When AsP3Si2Zn2 [C2, No. 5] is calculated with GW (G0W0 from r2SCAN), the computed E_g (direct) is 2.04 eV, the Z(VBM) is 0.78, the quasiparticle weight at the conduction band minimum is 0.80, the computed band gap with SOC is 2.03 eV and the computed minimum direct band gap with spin-orbit coupling is 2.03 eV.
When C16H16Se2 [P21/c, No. 14] is calculated with r2SCAN+rVV10, the computed E_g (direct) is 3.42 eV.
When F6PbRb3 [P21/c, No. 14] is calculated with HSE06, the computed E_g (direct) is 1.44 eV.
When cubic BaF2 [Fm-3m] is calculated with GW (G0W0 from r2SCAN), the computed E_g (direct) is 10.57 eV, the Z(VBM) is 0.80, the quasiparticle weight at the conduction band minimum is 0.89, the computed band gap with SOC is 10.44 eV and the computed minimum direct band gap with spin-orbit coupling is 10.52 eV. In experiments on BaF2 (Fm-3m), the smallest direct gap is 11.0 eV (fluorite, single crystal, Γ15-Γ1 interband transition, above exciton peak, reflection spectra) and the band gap is 10.5 eV.
When bilayer perovskite O7Rh2Sr3 is calculated with HSE06, the computed E_g (direct) is 1.14 eV.
We ran r²SCAN on Mg2O3Zn [P-3m1, No. 164] and found that its computed E_g (direct) is 3.98 eV.
We ran r2SCANh on AlAs2Cu [P-421m, No. 113] and found that its computed E_g (direct) is 1.53 eV, its computed band gap with SOC is 1.00 eV, its mass per unit volume is 4.94 g/cm^3 and its decomposition energy (negative if stable) is 120 meV atom⁻¹.
When K3Pr2Te6Tm [C2/m, No. 12] is calculated with HSE06 (remark: 4f levels left out), the computed E_g (direct) is 2.48 eV, the computed band gap with SOC is 1.60 eV and the computed minimum direct band gap with spin-orbit coupling is 2.36 eV.
We ran GW (G0W0 from r2SCAN) on Cu2WSe4 [I-42m] and found that its computed E_g (direct) is 2.13 eV, its quasiparticle weight at the conduction band minimum is 0.74, its computed band gap with SOC is 1.94 eV and its computed minimum direct band gap with spin-orbit coupling is 2.10 eV.
We ran HSE06 on Li2N6NaNb3 [C2/m, No. 12] and found that its computed E_g (direct) is 2.09 eV and its computed band gap with SOC is 1.85 eV.
We ran HSE06 on Mg4CdO5 [I4/m] and found that its computed E_g (direct) is 4.94 eV, its computed band gap with SOC is 4.01 eV, its mass per unit volume is 4.74 g/cm^3 and its decomposition energy (negative if stable) is 67 meV atom⁻¹.
We ran HSE06 on cesium hexachlorogermanate [Fm-3m, No. 225] and found that its computed E_g (direct) is 3.46 eV.
When CaK2O10Si4 [P-1, No. 2] is calculated with HSE06, the computed E_g (direct) is 6.23 eV and the computed band gap with SOC is 6.19 eV.
When barium orthotellurate [P-1, No. 2] is calculated with r²SCAN, the computed E_g (direct) is 4.23 eV.
We ran HSE06 on Mg7O24Si8 [C2/m, No. 12] and found that its computed E_g (direct) is 5.68 eV.
When SrTmCuSe3 [Cmcm] is calculated with r²SCAN (remark: 4f levels left out), the computed E_g (direct) is 1.58 eV. When SrTmCuSe3 (Cmcm) is measured, the smallest direct gap is 2.33 eV (powder, optical absorption).
We ran HSE06 on thionyl fluoride [P212121, No. 19] and found that its computed E_g (direct) is 6.69 eV.
When antiperovskite potassium auride oxide is calculated with HSE06, the computed E_g (direct) is 1.53 eV.
We ran HSE06 on PtSSe [C2/m, No. 12] and found that its computed E_g (direct) is 1.62 eV, its computed band gap with SOC is 1.21 eV and its computed minimum direct band gap with spin-orbit coupling is 1.63 eV.
We ran HSE06 on CeCs3Nd2S6 [C2/m, No. 12] (remark: 4f levels left out) and found that its computed E_g (direct) is 2.76 eV.
When Br6CdTl4 [P4/mnc, No. 128] is calculated with r2SCAN+rVV10, the computed E_g (direct) is 2.76 eV and the computed band gap with SOC is 2.49 eV.
When PbB4O7 [Pmn21] is calculated with r²SCAN, the computed E_g (direct) is 5.47 eV.
We ran HSE06+D3 on zinc-blende gallium(III) phosphide and found that its computed E_g (direct) is 3.03 eV, its computed band gap with SOC is 2.18 eV, its mass per unit volume is 4.24 g/cm^3 and its decomposition energy (negative if stable) is -406 meV atom⁻¹. As measured, it has a smallest direct gap of 2.78 eV (zincblende, 300 K), a band gap of 2.3 eV (zincblende, 300 K) and a density of 4131 kg/m³, or 4.131 g/cm³ (sphalerite).
When C23H14Br2O [P-1] is calculated with HSE06, the computed E_g (direct) is 3.29 eV and the computed band gap with SOC is 3.29 eV.
We ran HSE06 on C14H16Cl2PtS2 [P-1, No. 2] and found that its computed E_g (direct) is 3.95 eV, its computed band gap with SOC is 3.78 eV and its computed minimum direct band gap with spin-orbit coupling is 3.80 eV.
When Cu2GeS4Sr [Pmn21, No. 31] is calculated with HSE06, the computed E_g (direct) is 2.49 eV and the computed band gap with SOC is 2.42 eV. As measured, Cu2GeS4Sr (trigonal) has a band gap of 2.8 eV.
We ran HSE06 on C20H24N8O6S6 [P-1, No. 2] and found that its computed E_g (direct) is 0.87 eV and its computed band gap with SOC is 0.84 eV.
We ran r2SCAN+D4 on CdCl2-type CoCl2 [R-3m] and found that its computed E_g (direct) is 1.62 eV. In experiments on it, the optical gap is 3.35 eV (single crystal, charge-transfer absorption edge).
We ran r²SCAN on S8V9 [P1, No. 1] and found that its computed E_g (direct) is 0.27 eV.
We ran HSE06 on Ca3AsBr3 [Pm-3m] and found that its computed E_g (direct) is 2.49 eV and its computed band gap with SOC is 2.42 eV.
When Mg2Al2S5 [P-3m1] is calculated with HSE06, the computed E_g (direct) is 3.20 eV and the computed band gap with SOC is 2.90 eV.
We ran HSE06 on F6FrTa [R-3, No. 148] and found that its computed E_g (direct) is 8.67 eV, its computed band gap with SOC is 7.77 eV and its computed minimum direct band gap with spin-orbit coupling is 7.84 eV.